Crystal & Symmetry & Case & Functional & Remark & Result & experimental value \\
\hline
tetragonal As$_{2}$SbSr$_{2}$ & No. 127 & - & r2SCAN+rVV10 & - & compression modulus 50 GPa & - \\
monoclinic La$_{2}$NP & No. 13 & temp. 600 K & DFT-r2SCAN & - & third-order force as a percentage of the second-order force for classical thermal displacements 22; Γ$_{4ph}$ as a percentage of Γ$_{total}$ for heat-carrying phonons 6; Wigner coherence term as a percentage of total κ$_{L}$ 16 & - \\
Fe2Ga2VO8 & Cm & - & r2SCAN+U & - & ρ$_{calc}$ 4.88 g/cc; energy relative to competing phases 27 meV atom⁻¹ & - \\
monoclinic Bi$_{3}$InO$_{16}$Ta$_{4}$ & No. 3 & - & derived from HSE06, and from the study of self-trapping (r2SCAN, with the carrier's self-interaction removed), with any spin-orbit correction & - & calculated energy gap, corrected for any spin-orbit coupling, minus the depth of the self-trapped hole (STH) state measured from the VBM 2.06 eV & - \\
chalcopyrite ZnSiP2 & I-42d & - & DFT (LDA) & doubtful: it includes the strain energy of another functional's geometry & formation energy -0.32 eV/atom & formation enthalpy = -123.9 kJ/mol, or -0.321 eV/atom \\
orthorhombic BaSe$_{4}$Y$_{2}$ & No. 62 & temp. 600 K & r2SCAN+rVV10 & - & lattice thermal conductivity 1.4 W/(m K); isotopically pure κ$_{ph}$ 1.4 W/(m K); polycrystalline lattice thermal conductivity (100 nm grain size) 1.2 W/(m K); thermal diffusivity due to phonons 0.96 mm²/s; isochoric heat capacity Cv 1.43 MJ/(m³ K); heat-capacity-weighted anharmonic linewidth (% of frequency) 2.7 & - \\
tetragonal Ga$_{3}$Sm$_{5}$ & No. 140 & - & DFT-r2SCAN & - & d$_{NN}$(Ga–Ga) 2.59 angstrom; nearest-neighbour bond length d(Sm–Ga) 3.11 angstrom & - \\
C7H16F3NO3S & P-1 & - & r2SCAN+rVV10 & - & elastic constant C$_{11}$ 17.2 GPa; elastic constant C$_{12}$ 5.0 GPa; elastic constant C$_{13}$ 7.1 GPa; elastic constant C$_{22}$ 21.3 GPa; elastic constant C$_{23}$ 2.0 GPa; elastic constant C$_{33}$ 24.8 GPa & - \\
orthorhombic Nb$_{3}$S$_{6}$Se$_{2}$W & No. 44 & - & r2SCAN+rVV10 & - & elastic constant C$_{44}$ 12.5 GPa; elastic constant C$_{55}$ 68.0 GPa; elastic constant C$_{66}$ 12.6 GPa & - \\
calcium magnesium nitride (10$\bar{1}$1) grown on Ba$_{2}$ZnBi$_{2}$(010) & - & - & r2SCAN+rVV10 & - & separation work 0.507 J/m²; shortest film–substrate distance 3.01 angstrom; interface dipole potential -0.0831 eV & - \\
cubic F$_{6}$Fr$_{2}$LiTl & No. 225 & - & r2SCAN shifted to the HSE06 gap & - & threshold energy for direct absorption of 10 per micrometer 5.70 eV; α$_{direct}$ at λ = 589 nm 0.00 per μm; limiting efficiency of a 0.5-micrometre-thick solar cell based on the direct absorption spectrum 0.0 % & - \\
LiNa2CuO2 & I4/mmm & - & SevenNet-l3i5 (machine-learned potential) & without LO-TO splitting & top zone-centre optical mode 814 cm-1 & - \\
Ni2AuSn & Fm-3m & - & PBEsol+DMFT & - & largest screened d-shell local moment in the paramagnetic phase 0.062 Bohr magnetons; largest unscreened (instantaneous) d-shell local moment 0.946 Bohr magnetons; quasiparticle mass renormalisation 1.341 & - \\
AgInTe2 & P-4m2 & - & r2SCAN+rVV10 & - & shear elastic modulus 13.4 GPa; E-modulus 36.7 GPa; Poisson's coefficient ν 0.36; ρ$_{calc}$ 5.94 g/cc; bulk modulus (K) 45.0 GPa; universal anisotropic index 1.0 & AgInTe2 (I-42d): bulk modulus = 34.01 GPa (powder); AgInTe2 (chalcopyrite, I-42d): density = 6.12 g/cm³ (X-ray) \\
orthorhombic CuSe$_{3}$SrY & No. 63 & - & DFT-r2SCAN & - & conduction-band effective mass 0.63 mₑ & - \\
LaY2In6 & P6/mmm & - & DFT-r2SCAN & - & product of resistivity and electron mean free path along the least favourable axis 24.7 ×10⁻¹⁶ Ω m² & - \\
monoclinic Cu$_{3}$MoO$_{3}$ & No. 12 & - & DFT-r2SCAN & - & V/N 12.8 Å^3/atom & - \\
monoclinic Al$_{2}$Cu$_{2}$S$_{3}$Se & No. 5 & Nd substituting for Cu & r2SCAN with HSE06 band edges & - & ZPL position for hole capture by a center of charge +1 1.57 eV; lattice relaxation energy for hole capture by the +1 charge state 0.57 eV; average phonon energy for hole capture in charge state +1 32 meV; lower bound on the Huang–Rhys factor S for hole capture in charge state +1 17.7; classical energy barrier for hole capture by multiphonon emission at charge +1 0.45 eV; emission peak energy for radiative hole capture in charge state +1 1.01 eV & - \\
rhombohedral LaPtRh$_{2}$ & No. 166 & - & DFT-r2SCAN & - & reflectance at a wavelength of 450 nm 57 %; reflectance at a wavelength of 550 nm 60 %; reflectance at a wavelength of 633 nm 63 %; reflectance at a wavelength of 650 nm 64 % & - \\
monoclinic Na$_{3}$PaS$_{6}$Sr$_{2}$ & No. 12 & - & r2SCAN+rVV10 & - & energy above hull (E$_{hull}$) 0.0 meV atom⁻¹; atomisation energy per atom 4.67 eV/atom; ρ$_{calc}$ 3.78 g/cc; E$_{form}$ (SOC) -1.962 eV/atom & - \\
tetragonal Ga$_{2}$MoTi$_{5}$ & No. 115 & - & DFT-r2SCAN & - & Fermi-level density of states 0.93 per eV per atom & - \\
triclinic Hf$_{2}$N$_{2}$O & No. 1 & - & DFT-r2SCAN & - & elastic constant C$_{24}$ -0.6 GPa; elastic constant C$_{25}$ 1.0 GPa; elastic constant C$_{26}$ -7.3 GPa; elastic constant C$_{34}$ 0.9 GPa; elastic constant C$_{35}$ -0.6 GPa; elastic constant C$_{36}$ 7.4 GPa & - \\
orthorhombic S$_{8}$Ta$_{3}$W & No. 44 & - & r2SCAN+rVV10 & - & largest local moment 0.31 Bohr magnetons; magnetisation μ$_{0M}$ 0.00 T; absolute spin polarisation at the Fermi level 0.00 %; energy of the lowest non-ferromagnetic order relative to the ferromagnetic state -36 meV per magnetic atom & - \\
GaAl3N2P2 & P3m1 & +4.5% biaxial strain in the (0001) plane & DFT (LDA) & - & minimum optical phonon frequency ω$_{min}$ at the Γ point (imaginary modes negative) 85.17 cm-1 & - \\
monoclinic CaMo$_{4}$O$_{16}$U & No. 13 & - & DFT-r2SCAN & - & V$_{zz}$(Ca) 0.61 ×10²¹ V/m²; calcium electric field gradient (EFG) asymmetry parameter 0.24; unsigned quadrupole coupling constant (QCC) of Ca 0.600 MHz; highest nuclear quadrupole resonance frequency of calcium 0.128 MHz; V$_{zz}$(U) 93.8 ×10²¹ V/m²; uranium electric field gradient (EFG) asymmetry parameter 0.03 & - \\
MgRhZn & P-62m & - & PET-MAD-S 1.6 (machine-learned potential) & without LO-TO splitting & top zone-centre optical mode 268 cm-1 & - \\
BaSr2Cd3O6 & C2 & - & MACE-MPA-0 (machine-learned potential) & - & minimum optical phonon frequency ω$_{min}$ at the Γ point (imaginary modes negative) 24.76 cm-1 & - \\
rhombohedral MnO$_{6}$SnY$_{2}$ & No. 146 & Pb substituting for Y (site 2 of 2), substitution level 1/8 & DFT (LDA) & - & total spin moment per cell 19 Bohr magnetons; maximum local spin moment 4.623 Bohr magnetons & - \\
tetragonal MgO$_{6}$Sn$_{5}$ & No. 99 & at 3 GPa & HSE06@PBE & - & calculated minimum direct energy gap 2.073 eV & - \\
CrFeAl & I4mm & - & DFT-r2SCAN & - & net spin moment 0.00 μB/atom & - \\
monoclinic Ni$_{2}$Pd$_{6}$Te & No. 12 & double counting: fixed, bands: pbesol, kelvin: 600 & PBEsol+DMFT at 600 K with a fixed double counting & - & magnetic-ion contribution to the states at the poorer edge of the DMFT gap (0 if there is no gap or a wide band sets it) 0.00 % & - \\
K2Zn2Be2Si3O11 & Imma & - & DFT-r2SCAN & - & elastic constant C$_{44}$ 53.9 GPa; elastic constant C$_{55}$ 59.2 GPa; elastic constant C$_{66}$ 42.1 GPa & - \\